Computed values

| Compound | Symmetry | System | Functional | Remark | Atomic volume [Å³ per atom] | measured |
|---|---|---|---|---|---|---|
| CuO | R3m | - | PET-OMat-S (machine-learned potential) | - | 11.5 | CuO (C2/c): volume 10.13 Å³/atom (diffraction) |
| Fr₂TeBr₄Cl₂ | I4/mmm | - | r²SCAN+rVV10 | - | 35.3 | - |
| SnHg₃S₄ | P4̄3m | -1% biaxial strain in the (001) plane | DFT-HSE06 | - | 27.7 | - |
| Ti₁.₅Ta₁.₅AlC₂ | P6₃/mmc | random substitutional alloy | DFT-r2SCAN | - | 12.9 | - |
| Ti₂VCoZnSi | Cmcm | - | DFT-r2SCAN | - | 13.9 | - |
| SiSSe | I-4m2 | - | HSE06+D3 | - | 23.8 | - |
| BiAl(BO₃)₂ | R3̄ | - | HSEsol | - | 10.0 | - |
| Ag₂NiAu | Cmmm | - | DFT-PBEsol | - | 15.1 | - |
| Gd₂La₂O₃N | Pm | - | SevenNet-l3i5 (machine-learned potential) | - | 16.1 | - |
| AuScTe₃ | R3̄m | - | r²SCAN+rVV10 | - | 29.2 | - |
| BaGaAlS4 | P4/nbm | - | PET-MAD-S 1.6 (machine-learned potential) | - | 26.0 | - |
| La₃Os₂O₁₀ | C2/m | - | DFT-r2SCAN | - | 13.2 | volume 13.17 Å³/atom (diffraction) |
| PdCo₈ | I4/mmm | +3% biaxial strain in the (001) plane | DFT-HSE06 | doubtful: it relaxed to a cell whose proportions differ from the given one's by over 8% | 11.7 | - |
| RbInBiH | R3m | - | PET-OMAD-S (machine-learned potential) | - | 31.3 | - |
| Pb₈MnSi₆O₂₁ | R3̄c | - | r²SCAN+U | - | 14.9 | volume 14.84 Å³/atom (diffraction) |
| SrAl₂Si₂O₈ | P3̄c1 | - | DFT-r2SCAN | - | 13.7 | - |